Computed values

1. SrCrSi$_4$O$_{10}$ in P4/ncc: r2SCAN+U principal EFG component V$_{zz}$ at the Sr site 0.23 ×10²¹ V/m², EFG asymmetry parameter η at the Sr site 0.00, Sr quadrupolar coupling constant C$_Q$ (absolute value) 1.73 MHz, frequency of the uppermost Sr NQR line 0.288 MHz, principal EFG component V$_{zz}$ at the Cr site 6.61 ×10²¹ V/m², EFG asymmetry parameter η at the Cr site 0.00
2. Ag$_2$CdSnSe$_2$S$_2$ in C2: r2SCAN+rVV10 and r2SCAN (remark: signs depend on the cell's orientation) piezoelectric matrix element d$_{14}$ (strain-charge form) -8.1 pC/N, piezoelectric matrix element d$_{16}$ (strain-charge form) 11.4 pC/N, piezoelectric matrix element d$_{21}$ (strain-charge form) 7.4 pC/N, piezoelectric matrix element d$_{22}$ (strain-charge form) 1.9 pC/N, piezoelectric matrix element d$_{23}$ (strain-charge form) -9.2 pC/N, piezoelectric matrix element d$_{25}$ (strain-charge form) -7.3 pC/N
3. ScNi$_4$Au in F$\bar{4}$3m: DFT (r2SCAN) (remark: without LO-TO splitting) top zone-centre optical mode 353 cm-1
4. 3C-silicon carbide: DFT (r2SCAN) 3p orbital population per Si atom (occupied states) 2.0, 2p orbital population per C atom (occupied states) 3.8, centre of gravity of the occupied C 2p states with respect to the top of the valence band -3.62 eV
5. C6H5IO in P21/c: r2SCAN+rVV10 I quadrupolar coupling constant C$_Q$ (absolute value) 2250 MHz, frequency of the uppermost I NQR line 643 MHz
6. La$_3$Zn$_2$Ge$_4$ in C2/m: DFT (r2SCAN) unscreened Drude plasma energy 3.14 eV, lowest of the three principal unscreened plasma energies 2.54 eV, energy of the lowest plasmon mode 13.77 eV, opaque-surface solar absorptance α$_{sol}$ 48 %, T$_{vis}$ of a 10 nm film 29 %, spectral extent of optical hyperbolicity 0.00 eV
7. Li$_3$MnO$_4$ (lithium manganate(V)) in Pmn2$_1$: r2SCAN+U θ$_{CW}$ 5.5 K
8. BaCeCrN$_4$ in P2$_1$/m: hybrid DFT (HSE06) calculated E$_{gap}$ 2.31 eV
9. C19H13Br2N3O2 in C2/c: r2SCAN+rVV10 E_above_hull 280 meV/atom, cohesive energy E$_c$ 5.22 eV per atom, density ρ 1.81 g/cm^3
10. Zr$_2$VAl$_3$ in R$\bar{3}$m, +1.2% uniaxial strain along [0001]: TM net magnetization 0.13 μB per atom
11. CdI2-type hafnium ditelluride, -1.6% uniaxial strain along [11-20]: DFT (LDA) volume per atom 27.6 Å3/atom
12. non-crystalline Ge-Se-Te (36 at.% Se and 28 at.% Te, balance Ge): r2SCAN+rVV10 (remark: a learned potential made the glass) constant-volume specific heat (harmonic approximation, 100 K) 0.199 J/(g K), constant-volume specific heat (harmonic approximation, 150 K) 0.234 J/(g K), constant-volume specific heat (harmonic approximation, 200 K) 0.250 J/(g K), constant-volume specific heat (harmonic approximation, 250 K) 0.259 J/(g K), constant-volume specific heat (harmonic approximation, 300 K) 0.264 J/(g K), constant-volume specific heat (harmonic approximation, 400 K) 0.269 J/(g K)
13. SrZn$_2$Si$_2$ in I4/mmm: DFT (r2SCAN) imaginary part of the dielectric constant due to interband transitions at 3 eV 23, imaginary part of the dielectric constant due to interband transitions at 5 eV 7.2
14. Cu2HgSnS3Te in Cm, +5.4% shear strain between [001] and [010]: hybrid DFT (HSE06) (remark: doubtful) calculated E$_g$ (direct) 0.498 eV
15. Ti3In in I4/mmm, +2% uniaxial strain along [001]: DFT (r2SCAN) lattice parameter along the a axis 4.029 Å, length of lattice vector c 8.946 Å, density ρ 5.911 g/cm^3, mean nearest-neighbour distance 2.849 Å, minimum first-shell distance around Ti 2.849 Å, maximum distance from Ti to its first-shell neighbors 3.010 Å
16. Cs$_2$TcP$_2$ in Ibam: hybrid DFT (HSE06) calculated E$_{gap}$ 0.00 eV
17. K$_2$SeBr$_6$ (potassium hexabromoselenate) in P4/mnc, (100) surface, outermost layer a half-occupied layer of Br, subsurface a half-occupied layer of Br and K$_2$SeBr$_2$: r2SCAN+rVV10 displacement of surface bromine atoms away from the middle of the slab -0.10 Å
18. AgZn on InGaP2(001): r2SCAN with HSE06 band edges (remark: this method failed its lab check) electron barrier height 1.02 eV, hole barrier height 0.71 eV
19. KBiBeF6 in P21/m: DFT (r2SCAN) Bi quadrupolar coupling constant C$_Q$ (absolute value) 72.8 MHz, frequency of the uppermost Bi NQR line 11.2 MHz, principal EFG component V$_{zz}$ at the Be site -0.092 ×10²¹ V/m², EFG asymmetry parameter η at the Be site 0.74, Be quadrupolar coupling constant C$_Q$ (absolute value) 0.118 MHz, frequency of the uppermost Be NQR line 0.064 MHz
20. MgCuAg$_2$ in Fm$\bar{3}$m: DFT (r2SCAN) D(E$_F$) 0.29 per eV per atom
21. BaFe$_2$P$_4$ in I4/mmm: DFT (r2SCAN) principal EFG component V$_{zz}$ at the Ba site -4.79 ×10²¹ V/m², EFG asymmetry parameter η at the Ba site 0.00, Ba quadrupolar coupling constant C$_Q$ (absolute value) 27.3 MHz, frequency of the uppermost Ba NQR line 13.7 MHz, principal EFG component V$_{zz}$ at the Fe site 2.89 ×10²¹ V/m², EFG asymmetry parameter η at the Fe site 0.00
22. K$_6$Na$_3$GaSb$_4$ in P6$_3$/mmc, K on the Na site (K$_{\mathrm{Na}}$), in the growth that favours it most: r2SCAN+rVV10 with HSE06 band edges defect formation energy of the +1 charge state for E$_F$ at the valence band edge -0.05 eV, defect formation energy of the 0 charge state for E$_F$ at the valence band edge 0.03 eV, defect formation energy of the -1 charge state for E$_F$ at the valence band edge 1.62 eV
23. Sc6Zr3In in P21/m: DFT (r2SCAN) ρλ along the worst axis 91.8 ×10⁻¹⁶ Ω m², transport spin polarization -7 %
24. GeF$_2$ (germanium difluoride) in P2$_1$2$_1$2$_1$, electrons as charge carriers: HSE06 + SOC Seebeck coefficient at 600 K and a carrier concentration of 1e+18 cm⁻³ -662 μV/K, Seebeck coefficient at 600 K and a carrier concentration of 1e+19 cm⁻³ -464 μV/K, Seebeck coefficient at 600 K and a carrier concentration of 1e+20 cm⁻³ -274 μV/K, Seebeck coefficient at 600 K and a carrier concentration of 1e+21 cm⁻³ -130 μV/K
25. K$_3$AsS$_3$ (potassium thioarsenite) in P2$_1$3: DFT (r2SCAN) Kurtz–Perry effective second-harmonic generation coefficient d$_{KP}$ 0.43 pm/V, largest nonlinear optical coefficient d with fundamental and second harmonic polarised in the same direction 0.58 pm/V, index of refraction 1.864, Miller δ 0.028 pm/V
26. InGaZnO$_4$ (IGZO) in R3m, +0.75% uniaxial strain along [1-100]: DFT (PBEsol) calculated E$_g$ (direct) 1.155 eV [measured: unstrained InGaZnO4 (R-3m): band gap 3.27 eV (powder, optical gap)]
27. Co$_{10}$CuPd in P$\bar{6}$m2: DFT (LDA) net magnetization 1.32 μB per atom
28. Mg$_2$MoPt$_9$ in P4/mmm: DFT (r2SCAN) nearest-neighbour Mg–Pt distance 2.74 Å, nearest-neighbour Mo–Pt distance 2.75 Å, nearest-neighbour Pt–Pt distance 2.75 Å
29. Sr$_3$Au$_2$Zn$_2$Sb$_4$ in P$\bar{3}$m1, recoil-free γ-ray resonance absorption by antimony-121: r2SCAN+rVV10 average Mössbauer isomer shift (IS) referenced to InSb 1.34 mm/s
30. hexagonal PtSn, -0.75% biaxial strain in the (0001) plane: DFT (PBEsol) volume per atom 19.8 Å3/atom [measured: unstrained PtSn (P63/mmc): volume 19.91 Å³/atom (diffraction)]
31. Mg2In2S5 in P-3m1: r2SCAN+rVV10 net magnetization 0.00 μB per atom
32. ordered NiSe$_{1.5}$S$_{0.5}$ in C2/m: DFT (LDA) D(E) averaged from about 0.4 eV below to about 0.4 eV above E$_F$ 0.497 states/eV per atom